Task: estimate the a Pourbaix diagram (r2SCAN, with tabulated energies of ions and oxides) result for Os3Ru in P63/mmc, No. 194 (pH: 7).
Answer: thermodynamic driving force for aqueous decomposition at pH 7 and a potential of 1.23 V 3.27 eV/atom, atomic fraction lost to dissolution or gas evolution at pH 7 and 1.23 V (excluding O and H) 75 % and volume ratio of oxygen-containing solid products to the parent phase at pH 7 and 1.23 V 0.6

Q: What does a Pourbaix diagram (r2SCAN, with tabulated energies of ions and oxides) give for kyanite (Al2SiO5) (pH: 7)?
A: The thermodynamic driving force for aqueous decomposition at pH 7 and a potential of 1.23 V is 0.03 eV/atom, the atomic fraction lost to dissolution or gas evolution at pH 7 and 1.23 V (excluding O and H) is 0.00 % and the volume ratio of oxygen-containing solid products to the parent phase at pH 7 and 1.23 V is 1.8.